First-principles data

DFT (PBEsol) run on SiS2 in Pna21, -0.75% isotropic strain within the (001) plane finished: volume = 21.2 Å^3/atom [measured: unstrained SiS2 (I-42d): volume = 21.34 Å³/atom (diffraction)]
DFT (r2SCAN) run on ordered HfCoIrGa0.5Al0.5 in P-4m2 finished: Co-site field-gradient asymmetry parameter = 0.90, absolute value of the nuclear quadrupole coupling constant of cobalt = 2.67 MHz, highest nuclear quadrupole resonance frequency of cobalt = 0.522 MHz, electric field gradient V_zz at Ga = 0.07 ×10²¹ V/m², Ga-site field-gradient asymmetry parameter = 0.00
DFT-LDA run on PdSr2 in I4/mmm finished: formation energy per atom = -0.38 eV per atom
DFT (r2SCAN) run on La5SrF17 in P1 finished: formation energy per atom = -4.45 eV per atom
r2SCAN+U run on Mn3ZnF8 in C222 finished: G-modulus = 17.3 GPa, Young's modulus E = 46.5 GPa, negative ratio of transverse to axial strain = 0.34, volumetric mass density = 3.63 g/cm³, bulk modulus (K) = 47.3 GPa, universal anisotropy index A^U = 1.1
DFT (r2SCAN) run on SnGa3Pt2Ca2 in Cm finished: stiffness coefficient c11 = 105 GPa, stiffness coefficient c12 = 53.9 GPa, stiffness coefficient c13 = 33.7 GPa, stiffness coefficient c22 = 166 GPa, stiffness coefficient c23 = 85.0 GPa, stiffness coefficient c33 = 107 GPa
r2SCAN+rVV10 with HSE06 band edges run on hafnium nitride (100) (Fm-3m) contact on beryllium sulfide (100) (F-43m) (remark: this method failed a lab check: a barrier's change between two metals on one substrate) finished: n-type barrier height = 1.07 eV, p-type barrier height = 3.01 eV
G₀W₀@r2SCAN run on In3Sn in Pm-3m finished: hot-electron lifetime at 2 eV (G0W0) = 10.8 fs, G₀W₀ IMFP for 2 eV electrons = 15.9 nm, G₀W₀ IMFP for 5 eV electrons = 3.0 nm, G0W0 hole lifetime at 2 eV = 11.7 fs, hole λ_inel (2 eV, G₀W₀) = 14.6 nm
DFT (r2SCAN) run on ordered Sr0.5Ca1.5ZrS2Te2 in Amm2 finished: DOS near E_F (about ±0.4 eV) = 0.259 states/eV per atom
hybrid DFT (HSE06) run on Cs3RbMo2O8 in P-3m1 finished: theoretical minimum direct band gap = 6.14 eV, theoretical E_g (with SOC) = 6.09 eV
DFT (PBEsol) run on Zr2TiC2 in Immm, +3% equibiaxial strain in (001), other strain components zero finished: DOS near E_F (about ±0.2 eV) = 0.518 states/eV per atom, energy relative to the unstrained structure = 33.91 meV per atom, average in-plane stress (σ_xx + σ_yy)/2 (tensile > 0) = 12.03 GPa
r2SCAN+rVV10 run on MgPd5P4 in P21/c finished: formation energy per atom = -0.52 eV per atom
r2SCAN+rVV10 run on SbOSe in C2/m finished: total magnetic moment per atom = 0.00 μ_B/atom
DFT (r2SCAN) run on La2Al2Se in R-3m, (11-20) surface, 8.7 Å film finished: work function φ = 3.42 eV
r2SCAN with the coupling to phonons run on Heusler Pd2LiSi, spin-orbit: if heavy finished: γ (r2SCAN, with SOC correction if any) = 5.50 mJ/(mol K²)
DFT (r2SCAN) run on Ir6RuNi in P4/mmm finished: total magnetic moment per atom = 0.00 μ_B/atom
DFT (r2SCAN) run on GaZnHf4C2 in P-6m2 finished: real permittivity ε′ at 633 nm = -0.82, imaginary part of the dielectric constant at a wavelength of 633 nm = 12
r2SCAN + spin-orbit coupling run on C18H14N2O2 in P-1 finished: valence-band spin splitting Δ_v = 0.00 meV, valence-band linear Rashba/Dresselhaus spin-splitting coefficient = 0.00 eV Å, conduction-band spin splitting = 0.00 meV, SOC-induced spin-splitting parameter α (conduction band) = 0.00 eV Å
DFT (r2SCAN) run on Mo6W5Zr in Immm finished: N(E_F) with SOC = 0.44 per eV per atom
MACE-MPA-0 (machine-learned potential) run on ordered Mg0.5Cd0.25Zn0.25Se in P-4m2, +2% isotropic strain within the (110) plane finished: volume = 27.3 Å^3/atom
DFT (r2SCAN) run on Nb2Mg2O7 in C2/m finished: formation energy per atom = -2.93 eV per atom
r2SCAN+rVV10 run on (010)-oriented ordered Sn0.5Ge0.5Te surface in Pm, terminated by a half-occupied layer of SnTe over GeTe, from the bulk band edges finished: E_vac − E_CBM = 4.01 eV
DFT (PBEsol) run on AgAu6Fe2 in C2/m finished: total magnetic moment per atom = 0.72 μ_B/atom
r2SCAN+U run on FeNi3Li3O8 in P-1 finished: electric field gradient V_zz at Fe = -3.92 ×10²¹ V/m², Fe-site field-gradient asymmetry parameter = 0.92
r2SCAN+rVV10 with HSE06 band edges run on Fm-3m KBr(100) on P3121 GeO2(10-11) finished: hole barrier from KBr into GeO2 = 2.85 eV, electron barrier from GeO2 into KBr = 2.94 eV
DFT (r2SCAN) run on Pt2Fe in Cmcm finished: 3d orbital population per Fe atom (occupied states) = 6.4, occupied Fe 3d band centre relative to E_F = -3.70 eV, 5d orbital population per Pt atom (occupied states) = 9.0, occupied Pt 5d band centre relative to E_F = -3.57 eV
r2SCAN+rVV10 run on Ti2AlN (10-10) (P63/mmc) on LuNiSb (110) (F-43m) finished: closest atomic contact across the interface = 2.51 angstrom, interfacial dipole = 0.23 eV
r2SCAN+rVV10 run on CaSr2Ba3S6 in C2/m finished: avg. Bader vol. (Ba) = 26.8 Å^3, avg. Bader vol. (Sr) = 19.1 Å^3, avg. Bader vol. (Ca) = 14.4 Å^3, avg. Bader vol. (S) = 35.9 Å^3
r2SCAN+rVV10 run on Bi3PS3 in P21/m finished: volume = 26.5 Å^3/atom
DFT (r2SCAN) run on AuCu3-type In3Y in Pm-3m finished: total magnetic moment per atom = 0.00 μ_B/atom
DFT (r2SCAN) run on Al8Cr4Tb in I4/mmm finished: first moment of the normalized terbium partial phonon density of states = 101 1/cm, first moment of the normalized chromium partial phonon density of states = 218 1/cm, first moment of the normalized aluminum partial phonon density of states = 261 1/cm
DFT (r2SCAN) run on CuRh8Y3 in R3m finished: electric field gradient V_zz at Cu = -0.32 ×10²¹ V/m², Cu-site field-gradient asymmetry parameter = 0.00, absolute value of the nuclear quadrupole coupling constant of copper = 1.71 MHz, highest nuclear quadrupole resonance frequency of copper = 0.854 MHz